First-principles data

We ran r²SCAN on YBiO3 (C2/c, no. 15) (T = 300 K) and found that its κ_L is 2.4 W/m·K, its k_L (no isotope scattering) is 2.4 W/m·K, its lattice thermal conductivity at a crystallite size of 100 nm is 1.9 W/m·K, its lattice thermal diffusivity (D_lat) is 1.1 mm²/s, its ρc_v is 2.10 MJ/(m³ K) and its specific-heat-weighted anharmonic phonon linewidth in percent of frequency is 2.5.
We ran r²SCAN+rVV10 on InGeTe3 (P-31m, no. 162) (T = 300 K) and found that its lattice thermal conductivity along the a axis is 2.2 W/m·K, its κ_L,b is 2.2 W/m·K and its lattice part of the thermal conductivity along c is 0.75 W/m·K. Experimentally, InGeTe3 (R-3) has a thermal conductivity of 0.78 W/(m K) (polycrystal, 295 K, laser flash with Dulong-Petit heat capacity).
We ran r²SCAN+rVV10 on Ag2In2SeS3 (C2, no. 5) (T = 300 K) and found that its lattice thermal conductivity along the a axis is 0.60 W/m·K, its κ_L,b is 0.45 W/m·K and its lattice part of the thermal conductivity along c is 0.55 W/m·K.
We ran r²SCAN on Ca2Nb2O7 (P-1, no. 2) (T = 600 K) and found that its lattice thermal conductivity along the a axis is 1.7 W/m·K, its κ_L,b is 1.5 W/m·K and its lattice part of the thermal conductivity along c is 1.7 W/m·K.